DFT results

1. CsNaHgSe2 in Cmme: r2SCAN+rVV10 bulk modulus 18 GPa
2. Ba<sub>6</sub>BiSe<sub>4</sub> in Cmcm: r2SCAN+rVV10 bulk modulus 32 GPa
3. cobalt ferrite in Imma: r²SCAN bulk modulus 195 GPa [measured: CoFe2O4 (Fd-3m): bulk modulus = 185.7 GPa (single crystal, from measured single-crystal elastic constants)]
4. TiPt<sub>8</sub> in I4/mmm: r²SCAN bulk modulus 266 GPa
5. NbTi<sub>2</sub>C<sub>2</sub>N in Amm2: GGA-PBEsol bulk modulus 257 GPa
6. Ti<sub>3</sub>Mn<sub>2</sub>In in P4/mmm: r²SCAN bulk modulus 153 GPa
7. BaSrMgAs<sub>2</sub> in Cmc2<sub>1</sub>: GGA-PBEsol bulk modulus 40 GPa
8. SrPtAu<sub>2</sub>In in Imm2: r²SCAN bulk modulus 84 GPa
9. Ca<sub>2</sub>MgS<sub>3</sub> in P-3m1: PET-OMat-S (machine-learned potential) bulk modulus 62 GPa
10. Pd<sub>2</sub>Au<sub>2</sub>Zn in I4/mmm: HISS bulk modulus 151 GPa
11. CeNiZn in P-62m: r²SCAN bulk modulus 86 GPa
12. KTaS<sub>4</sub> in C2/c: r2SCAN+rVV10 bulk modulus 19 GPa
13. Ho<sub>4</sub>Rh<sub>7</sub>Ge<sub>6</sub> in Im-3m: r²SCAN bulk modulus 150 GPa
14. ordered HfGe<sub>0.5</sub>Si<sub>0.5</sub> in Amm2: r²SCAN bulk modulus 150 GPa
15. Y<sub>8</sub>As<sub>3</sub>Se<sub>5</sub> in R-3m: r²SCAN bulk modulus 81 GPa
16. Y<sub>2</sub>CSe in P6<sub>3</sub>/mmc: r²SCAN bulk modulus 104 GPa
17. ScIrCoGe in F-43m: GGA-PBEsol bulk modulus 190 GPa
18. Ni<sub>9</sub>GaB<sub>8</sub> in Cmcm: r²SCAN bulk modulus 251 GPa
19. MgMnAl2O6 in R-3: r²SCAN bulk modulus 229 GPa
20. PbSnTe<sub>2</sub> in R3m: r2SCAN+rVV10 bulk modulus 29 GPa
21. CaMg<sub>15</sub>Ge<sub>16</sub>AsN<sub>31</sub> in P1: r²SCAN bulk modulus 152 GPa
22. ThMo2Ge2C in P4/mmm: r²SCAN bulk modulus 188 GPa
23. Nb<sub>2</sub>Pd<sub>3</sub> in I4/mmm: r²SCAN bulk modulus 195 GPa
24. RhGeTe in Pbca: r²SCAN bulk modulus 119 GPa